Simulation summary

BiSbSTe2 (space group Cm), -2% uniaxial strain along [010]
functional: rVV10
remark: without LO-TO splitting
top zone-centre optical mode: 205 cm⁻¹

AlGaRu (space group Cmcm, No. 63)
functional: PBEsol
remark: without LO-TO splitting
top zone-centre optical mode: 378 cm⁻¹

27R-CSi
functional: r2SCAN
remark: without LO-TO splitting
top zone-centre optical mode: 963 cm⁻¹
measured: CSi (3C (zinc blende), F-43m): highest zone-centre phonon 797.5 cm⁻¹ (292 K, FTIR reflectance)

S6TaTiV (space group P3m1, No. 156), cell parameters taken from TiSnTaS6
functional: rVV10
remark: without LO-TO splitting
top zone-centre optical mode: 339 cm⁻¹